First-principles data

At the r²SCAN level, Ba2SrCaPd (P4/mmm) shows a barium 5p occupation number per atom of 6.0, an occupied Ba 5p band center relative to the Fermi level of -14.19 eV, a palladium 4d occupation number per atom of 9.7 and an occupied Pd 4d band center relative to the Fermi level of -2.89 eV.
At the r²SCAN+rVV10 level, SbAt₃Br₂Cl₆ (#2) shows a centroid of the occupied Br 4p PDOS (E_VBM = 0) of -2.09 eV, a chlorine 3p occupation number per atom of 5.4 and a centroid of the occupied Cl 3p PDOS (E_VBM = 0) of -2.92 eV.
At the GGA-PBEsol level, InGaGe₂O₇ (#74) shows a K0 of 216 GPa.
According to r²SCAN with spin–orbit coupling, Ga₄BiAs₃ (gallium bismuth arsenide) (#38) (remark: The undoped crystal's own electrons and holes change the coefficient by 10 μV/K or more up to 10¹⁹ per cm³ at 300 K, up to 10²⁰ at 600 K and up to 10²⁰ at 900 K, and the second set's often at heavier doping and lower temperature too. Those values, of which some even have their sign reversed, hang on the overlap, and on giving electrons and holes the same relaxation time. r2SCAN can close a real gap. HSE06 gives these bands a gap of 0.04 eV) has an undoped Seebeck coefficient at 300 K of 5 uV/K, an undoped Seebeck coefficient at 600 K of -20 uV/K and an undoped Seebeck coefficient at 900 K of -46 uV/K.
At the r²SCAN level, TlAgMg₂S₄ (thallium silver magnesium sulfide) (#121) shows an in-plane (ab) electron effective mass of 0.24 m_0 and an electron effective mass along c of 0.30 m_0.
According to r²SCAN, ZrNb₅C₆ (zirconium niobium carbide) (#12) has a shear modulus of 207 GPa and a Young's modulus E of 504 GPa.
At the PBEsol+D3 level, Al2Se2S (Cm) (remark: doubtful: it includes the strain energy of another functional's geometry) shows a ΔHf of -0.97 eV atom⁻¹.
According to r²SCAN, K2HgBr3Cl (Cm) has a cell volume per atom of 33.0 Å³/atom.
At the r²SCAN+rVV10 level, P63/mmc NiSb(10-10) on R-3c Al2O3(11-23) shows a closest atomic contact across the interface of 2.07 Å and an interface dipole of 0.406 eV.
At the r²SCAN level, L21 Mn₂VGa shows an a-axis length of 6.052 Å. Measurements on it find a = 5.895 Å (polycrystal, 295 K, neutron diffraction).
At the r²SCAN+rVV10 level, TmAu(111) (Pm3̄m) on RbH(100) (Fm3̄m) shows a closest atomic contact across the interface of 2.22 Å and an interface dipole of 2.29 eV.
According to r²SCAN+rVV10, a neutral Ag-site vacancy in fischesserite Ag₃AuSe₂ (Ag-rich chemical potentials) has a defect formation enthalpy ΔHf of 0.48 eV.
According to r²SCAN+rVV10, Sr₃PbPoTe₃ (#221) has a density of 5.95 g cm⁻³ and a cohesive energy of the solid of 3.92 eV atom⁻¹.
At the rVV10 level, TiMo₂SnS₈ (titanium molybdenum tin sulfide) (#10) shows a Voigt-Reuss-Hill Poisson ratio ν_VRH of 0.234.
According to HSE, Sn substituting for Hf in amorphous Al₂₅Hf₁₂.₅O₆₂.₅ (at.%) (remark: this method missed its lab check; a learned potential made the glass) has a σ[ε_vert(0→-1) − E_VBM] over sites of 0.04 eV, a σ[ε_vert(-1→0) − E_VBM] over sites of 0.17 eV, a σ[ε_vert(-1→-2) − E_VBM] over sites of 0.12 eV and a σ[ε_vert(-2→-1) − E_VBM] over sites of 0.54 eV.
At the GGA-PBEsol level, Mg₄IrPtAl₂ intermetallic (#187) shows a lowest optical phonon frequency at Γ (imaginary shown as negative) of 74.74 cm^-1.
According to r²SCAN+rVV10, TlCuAsCl₆ (#5) has a formation energy relative to the convex hull of 67 meV per atom, a cohesive energy of the solid of 2.82 eV atom⁻¹, a density of 3.90 g cm⁻³ and a ΔEf with SOC of -0.861 eV atom⁻¹.
At the r²SCAN level, CaYRu₂In₄ intermetallic (#38) shows a shortest Ru–In bond length of 2.74 Å, a shortest Ca–Ru bond length of 2.91 Å and a shortest Y–Ru bond length of 2.93 Å.
According to CHGNet 0.3.0 (machine-learned potential), Tl₂MgFCl₃ (#71) (remark: without LO-TO splitting) has a highest-frequency Γ mode without LO–TO splitting of 437 cm^-1.
According to G0W0 with spin-orbit coupling, AgZnGaTe₃ (silver zinc gallium telluride) (#20) has a calculated VBM–CBM gap of 1.35 eV.
According to r²SCAN shifted to the HSE06 gap, Ag2CrO4 (Pnma) has a calculated absorption edge offset above Eg of 0.07 eV, a photon energy at which the direct absorption coefficient reaches 10 μm⁻¹ of 2.61 eV, a direct optical absorption coefficient α at λ = 589 nm of 0.00 per μm and a maximum theoretical PV efficiency for a 0.5-micrometer-thick absorber (direct absorption only) of 11.1 %.
At the r²SCAN+rVV10 level, CsLaVSe4 (P21/m) shows a μ0M of 0.052 T.
According to HSE, Al₂MoO₆ (aluminum molybdenum oxide) (#136) has a lattice thermal conductivity along the most conductive direction at 300 K from the Boltzmann transport equation with HSE06 of 10.44 W/(m·K).
According to r²SCAN, Hf3NiIr2GaAl2 (Amm2) has a mean Bader charge on hafnium atoms of 1.68 e, a mean Bader charge on nickel atoms of -2.29 e, a mean Bader charge on iridium atoms of -2.70 e, a mean Bader charge on gallium atoms of -0.19 e and a mean Bader charge on aluminum atoms of 1.42 e.
At the r²SCAN+rVV10 level, a (201̄)-oriented surface of Ga₂AlTe₃ (gallium aluminum telluride) (#12) shows a surface energy of 0.12 J/m^2.
At the r²SCAN level, YScAu₆ intermetallic (#12) shows a ΔHf of -0.67 eV atom⁻¹.
At the HSE level, a C-site vacancy in 2H-SiC (remark: further charges may be stable) shows an ε(2+/+) − Ev of 1.66 eV, an Ec − ε(2+/+) of 1.50 eV, an Ec − ε(+/0) of 1.42 eV, an ε(0/2−) − Ev of 2.65 eV and an Ec − ε(0/2−) of 0.51 eV.
According to HSE, Ir substituting for Hf in t-HfO₂ (1-in-8 replacement) has a unit cell dimension c of 5.262 Å, an average distance from the dopant site to its 4 nearest neighbors of 1.995 Å and a relative change in volume per atom of 1.494 %.
According to r²SCAN+rVV10, C8H6ClI (P1) has an energy spacing of the two uppermost valence bands of 0.06 eV.
According to r²SCAN+rVV10, C12H23NO6 (P1) has a conduction-band density-of-states effective mass of 17 m_0, an effective density of states in the conduction band at 300 K of 1.8e+21 cm⁻³, a gap to the next-higher conduction band of 0.49 eV, a mh of 8.3 m_0, a hole DOS mass mdh of 8.6 m_0 and an effective density of states in the valence band at 300 K of 6.3e+20 cm⁻³.
According to r²SCAN, Ni2GaGe (P21) has an ε″ (interband, 3 eV) of 13 and an ε″ (interband, 5 eV) of 15.
At the r²SCAN level, CaTiF₆ (calcium titanium fluoride) (#148) shows a formation energy relative to the convex hull of 0.0 meV per atom, a cohesive energy of the solid of 5.42 eV atom⁻¹ and a density of 2.54 g cm⁻³.